Computed values

formula	space group	functional	cell volume per atom [Å^3/atom]	experiment
RuAl	P3m1	r²SCAN	14.2	RuAl (Pm-3m): volume 13.39 Å³/atom (diffraction)